crystal; symmetry; system; observed; theory; result
La2ZnGa7; P-4m2; -; -; r2SCAN; E_f -0.57 eV per atom
TiRu7; Fm-3m; -; -; PBEsol; lowest optical-branch frequency at the BZ center (negative for an imaginary mode) 76.66 cm-1
Ba2Mg16Al; R3m; -; -; r2SCAN; "elastic stiffness constant C11 67.2 GPa; elastic stiffness constant C12 19.1 GPa; elastic stiffness constant C13 12.6 GPa; elastic stiffness constant C33 77.8 GPa; elastic stiffness constant C44 23.6 GPa; elastic stiffness constant C14 -0.6 GPa"
MgMn6Sn6; P6/mmm; double counting: fixed, kelvin: 600; -; r²SCAN+DMFT at 600 K with a fixed double counting; smaller of the magnetic-ion shares of the valence and conduction band edge states in DMFT, taken as 0 when no gap exists or a wide band sets it 0.00 %
ordered In0.75Al0.25P0.5As0.5; Amm2; under uniaxial strain of +0.5% in the [001] direction; -; HSE06; "theoretical Eg^dir 1.270 eV; E_strain 0.129 meV/atom; σ (uniaxial, tension positive) 0.323 GPa"
W5Mo7; P2/m; -; -; r2SCAN; cell volume per atom 15.8 Å³/atom
Sr2ZnN2; I4/mmm; Zn on the N site (Zn_N); -; HSE06; "trap level Et − Ev (1+/0) 1.25 eV; trap depth Ec − Et (1+/0) 0.42 eV; trap level Et − Ev (0/1-) 1.49 eV; trap depth Ec − Et (0/1-) 0.18 eV"
H10B2N2; Pc; -; -; r²SCAN+rVV10; "energy above the hull (EAH) 50 meV/atom; atomization energy per atom 3.61 eV per atom; calculated density 0.98 g/cc"
Li2Ni3AsO8; R-3; -; -; r²SCAN+U; E_f -1.47 eV per atom
zinc-blende BP; F-43m; -; bulk modulus = 173 GPa (zinc blende, elastic measurements); AFQMC; B0 170 GPa
YRuZn; Pnma; -; -; r2SCAN; cell volume per atom 18.6 Å³/atom
Rb4Sc3PaSe8; R-3m; -; -; r²SCAN+rVV10; "zz component of the Sc electric-field-gradient tensor in its principal axis system -0.43 ×10²¹ V/m²; Sc-site field-gradient asymmetry parameter 0.36; magnitude of CQ(Sc) 2.28 MHz; max. NQR freq. (Sc) 0.482 MHz"
KCaH3; Pnma; -; -; r2SCAN; "magnitude of CQ(Ca) 0.136 MHz; max. NQR freq. (Ca) 0.028 MHz"
NiZr2Se4; C2/m; -; -; r2SCAN; worst-axis ρ0λ 138 ×10⁻¹⁶ Ω m²
ZnAlPO; Pca21; -; -; PBEsol; "orientationally averaged effective hole mass (harmonic average) 0.794 m0; modulus of rigidity (Hill average) 39.10 GPa; VRH-averaged elastic modulus E 103.3 GPa; Poisson's ratio (Voigt–Reuss–Hill average) 0.321; vL (polycrystal) 6.279 km s⁻¹"
Zr2Ni17; R-3m; -; -; r2SCAN; E_f -0.15 eV per atom